1. ordered ZnS$_{0.5}$Te$_{0.5}$ (No. 160): DFT (r2SCAN) lowest optical phonon at the zone centre (negative if imaginary) 37.43 cm⁻¹
2. CoAsTe (No. 31): r²SCAN+rVV10 bulk modulus 119 GPa
3. GaSn$_{4}$Sb$_{5}$ (No. 160): r²SCAN+rVV10 volume 37.5 Å³ per atom
4. InGaZnO$_{4}$ (No. 10), $\mathrm{W_{In}}$–$\mathrm{Sn_{In}}$, ordered alloy phase: hybrid DFT (HSE06) (remark: at or just beyond a band edge in HSE06) transition level above valence band (+2/+1) 2.99 eV, transition level below conduction band (+2/+1) 0.00 eV
5. Nb$_{2}$Co$_{3}$Zn$_{2}$ (No. 166), FM: DFT (LDA) net magnetic moment 0.08 μB per atom
6. InBr3 (R-3), Mg on In's site: r²SCAN+rVV10 with HSE06 band edges (remark: further charges may be stable) zero phonon line (electron capture at charge 0) 2.38 eV, relaxation energy (electron capture at charge 0) 1.26 eV, mean phonon energy (electron capture at charge 0) 19 meV, lower bound on the Huang Rhys factor (electron capture at charge 0) 66.2, classical barrier to nonradiative capture (electron capture at charge 0) 0.25 eV, emission peak if radiative (electron capture at charge 0) 1.12 eV
7. Rb$_{2}$GeSe$_{3}$ (No. 12): DD-RSH-CAM with spin-orbit coupling calculated excess of the least direct gap over the band gap by DD-RSH-CAM 0.09 eV
8. Fm-3m Ir(110) on Pmc21 InGaN2(100) [wurtzite (11-20)]: r²SCAN+rVV10 with HSE06 band edges (remark: this method failed a lab check: a barrier's change between two metals on one substrate) electron barrier 0.12 eV, hole barrier 1.47 eV
9. LuLaO$_{2}$ (No. 166), neutral $\mathrm{V_{O}}$ defect, 28-atom cell, μ$_{i}$ = μ$_{i}$(pure element): DFT (r2SCAN) formation energy 6.70 eV
10. ZnInAlTe$_{4}$ (No. 82), at a temperature of 600 K: r²SCAN+rVV10 frequency below which heat is carried in 100 nm grains (50%) 35 cm-1, frequency below which heat is carried in 100 nm grains (90%) 64 cm-1
11. non-crystalline silicon aluminum phosphorus oxide (Al/(Si+Al+P) = 0.32, P/(Si+Al+P) = 0.1): r²SCAN+rVV10 (remark: a learned potential made the glass; this method failed its lab check; its conductivities tend to be low) Allen-Feldman thermal conductivity (100 K) 0.452 W/(m K), Allen-Feldman thermal conductivity (150 K) 0.639 W/(m K), Allen-Feldman thermal conductivity (200 K) 0.771 W/(m K), Allen-Feldman thermal conductivity (250 K) 0.867 W/(m K), Allen-Feldman thermal conductivity (400 K) 1.04 W/(m K), Allen-Feldman thermal conductivity (500 K) 1.10 W/(m K)
12. ZrSe$_{2}$ (No. 160), fixed MoSe$_{2}$ cell: r²SCAN+D3(BJ) density of states within about 0.2 eV of the Fermi level 0.276 states/eV per atom, mean Fermi velocity 2.667 10⁵ m/s
13. KTl$_{2}$InBr$_{6}$ (No. 148): r²SCAN+rVV10 electron density of states mass 2.7 m_e, effective density of conduction states at 300 K 1.1e+20 per cm³, distance to the next conduction band 1.53 eV, hole mass 2.2 m_e, hole density of states mass 2.8 m_e, effective density of valence states at 300 K 1.2e+20 per cm³
14. CaAs2O6 (P63/mcm), at 600 K: DFT (r2SCAN) cubic forces at classical thermal displacements percent of harmonic 16, four phonon percent of heat carrying phonons scattering 7, tunnelling percent of conductivity 7
15. LaGdV2O8 (I-4m2): DFT (r2SCAN) electron density of states mass 0.80 m_e, effective density of conduction states at 300 K 1.8e+19 per cm³, distance to the next conduction band of its spin 0.63 eV, distance to the conduction bottom of the other spin 0.07 eV, hole mass 2.8 m_e, hole density of states mass 9.5 m_e
16. CaZn7O8 (P3m1), (10-10) surface, ending in CaZnO2 over Zn2O2, from the bulk band edges: DFT (r2SCAN) surface electron affinity 2.64 eV
17. CsNa2BO3 (Pmmn), electrons: HSE06 + spin-orbit coupling Seebeck coefficient at 300 K (doping 1e+18 per cm³) -385 μV/K, Seebeck coefficient at 300 K (doping 1e+19 per cm³) -196 μV/K, Seebeck coefficient at 300 K (doping 1e+20 per cm³) -60 μV/K
18. Rb$_{2}$CrAs$_{2}$ (No. 72): r²SCAN+rVV10 states at the Fermi level 0.69 per eV per atom
19. Sr5Si4 (C2/m): DFT (r2SCAN) interband ε2 (3 eV) 13, interband ε2 (5 eV) 5.5
20. scheelite-type SrWO$_{4}$: hybrid DFT (HSE06) formation energy -2.69 eV per atom [observed: formation enthalpy -1639 kJ/mol, or -2.832 eV/atom (298 K, Barin's thermochemical tables)]
21. KCd(NO2)3 (R3): DFT (r2SCAN) (remark: without LO-TO splitting) highest zone-center phonon frequency 1381 cm⁻¹
22. LaNb6Sn6 (P6/mmm): DFT (r2SCAN) interband ε2 (0.5 eV) 69, interband ε2 (0.75 eV) 49, interband ε2 (1 eV) 37, interband ε2 (1.25 eV) 34, interband ε2 (1.5 eV) 27, interband ε2 (2 eV) 19
23. Y$_{2}$RuIr$_{3}$Ge$_{4}$ (No. 115): DFT (r2SCAN) plasma frequency 4.04 eV, rms Fermi velocity 4.98 ×10⁵ m/s, resistivity times mean free path 16.2 ×10⁻¹⁶ Ω m², lowest plasma frequency 2.18 eV, highest plasma frequency 4.70 eV, resistivity times mean free path along best axis 12.2 ×10⁻¹⁶ Ω m²
24. BaLaPt (P4/nmm): DFT (r2SCAN) formation energy -0.82 eV per atom
25. Cu$_{2}$ZnSiS$_{4}$ (No. 7), holes: HSE06 + spin-orbit coupling Seebeck coefficient at 900 K (doping 1e+18 per cm³) 756 μV/K, Seebeck coefficient at 900 K (doping 1e+19 per cm³) 558 μV/K, Seebeck coefficient at 900 K (doping 1e+20 per cm³) 361 μV/K, Seebeck coefficient at 900 K (doping 1e+21 per cm³) 176 μV/K
26. ordered K$_{0.5}$Na$_{0.5}$AgC$_{2}$N$_{2}$ (No. 10), under 2 GPa: hybrid DFT (HSE06) volume 18.2 Å³ per atom
27. Ca$_{3}$Sc$_{2}$(SeO$_{3}$)$_{6}$ (No. 167), at a temperature of 300 K: DFT (r2SCAN) lattice thermal conductivity within one 100 nm grain (a) 1.5 W/(m K), lattice thermal conductivity within one 100 nm grain (b) 1.5 W/(m K), lattice thermal conductivity within one 100 nm grain (c) 1.0 W/(m K)
28. Ba3Ta2Se9 (P21/c): r²SCAN-L lattice constant a 7.416 Å, lattice constant b 12.541 Å, lattice constant c 17.717 Å, cell angle β 97.06 degrees [observed: a = 7.358, b = 12.374, c = 17.593 Å (monoclinic Ba3TM2Se9 type, 273 K, single-crystal XRD, on the paper's own axes)]
29. Cs$_{4}$RbNp$_{3}$O$_{12}$ (No. 139): r²SCAN+U energy above hull 28 meV/atom, density 6.95 g/cm³
30. TiNiIn$_{5}$ (No. 123): DFT (r2SCAN) density 7.943 g/cm³, mean distance to the nearest neighbour 2.784 Å, lattice constant a 4.461 Å, lattice constant c 7.151 Å, mean distance from the In site to its first shell of neighbours 3.023 Å
31. Mg$_{2}$Pd$_{3}$Sn$_{3}$ (No. 193): DFT (r2SCAN) width of hyperbolic range 0.00 eV, mean interband ε2 from 800 to 2500 nm 44
32. Li$_{2}$CeNiO$_{4}$ (No. 119): r²SCAN+U energy above hull 75 meV/atom, density 5.31 g/cm³